Simulation summary

crystal	space group	case	measured	theory	remark	result
shandite-type Ni₃Sn₂S₂	-	-0.75% biaxial strain in the (0001) plane	-	GGA-PBEsol	-	density of states within about 0.2 eV of the Fermi level 0.516 states/eV per atom; energy relative to the unstrained cell 0.814 meV/atom; mean in-plane stress, positive in tension -1.103 GPa
In₃GaAs₄	Amm2	neutral vacant As site (next to 2 Ga and 2 In), 32-atom cell	-	PW91	doubtful	net spin moment of the cell 0.421 μB; largest spin moment on one atom 0.102 μB
Zn₂P₂S₆	C2/m	(001) face, against: water	-	HSE06, with the vacuum from r2SCAN+rVV10	-	surface ionisation energy by HSE06 6.64 eV; surface electron affinity by HSE06 3.33 eV
VWSi₄	Cmmm	-	-	LDA (VWN)	-	density of states within about 0.2 eV of the Fermi level 0.326 states/eV per atom
T′-phase La₂CuO₄	-	-	La2CuO4 (Cmce): density 7.03 g/cm³ (single crystal, annealed in N2)	GGA-PBE	-	density 6.58 g/cm³; energy above competing phases -5 meV/atom; cohesive energy 6.11 eV/atom; states at Fermi level 0.11 per eV per atom
rock-salt ScN	Fm-3m	-	volume 10.94 Å³/atom (diffraction)	MACE-MPA-0 (machine-learned potential)	-	volume 11.5 Å³ per atom
InTe	R3m	isolated sheet, 2 layers	-	r2SCAN+D3(BJ)	-	electron effective mass 0.32 electron masses
Hf₂TiCN₂	P3̄m1	-	-	r²SCAN	-	elastic constant C33 497.8 GPa; elastic constant C44 197.9 GPa; Drude plasma energy (mean over directions) 5.837 eV; Drude plasma energy (in the basal plane) 5.955 eV; Drude plasma energy (along c) 5.596 eV; resistivity times mean free path, ρλ (mean over directions) 9.815 10⁻¹⁶ Ω m²
CuZn	Fd3̄m	-	-	GGA-PBEsol	-	lowest optical phonon at the zone centre (negative if imaginary) 153.2 cm⁻¹
KAsF₆	R3̄	-	-	r²SCAN	-	shear modulus 11 GPa; Young's modulus 28 GPa
IrSn₄	Ccce	-	-	GGA-PBEsol	-	formation energy -0.25 eV per atom
LuScFe3Co	R3m	double counting: fixed, kelvin: 600	-	PBEsol+DMFT at 600 K with a fixed double counting	-	magnetic ions' share of the states at the poorer edge of the gap by DMFT, taken as 0 if there is no gap or a wide band sets it 0.0 %
SrSmO(BO₃)	Amm2	-	-	GGA-PBEsol	-	formation energy -3.05 eV per atom
ScTaO₄	P2₁/c	-	-	SevenNet-0 (machine-learned potential)	-	lowest optical phonon at the zone centre (negative if imaginary) 70.14 cm⁻¹
Pb₃Se₂Te	P3̄m1	-	-	WC	-	calculated band gap 0.33 eV
Pd₄SbTe₇	P3m1	species: Te	-	vdW-DF-cx	-	energy to give off solid Te 0.24 eV per Te atom; mass that the first step gives off as Te 8.9 %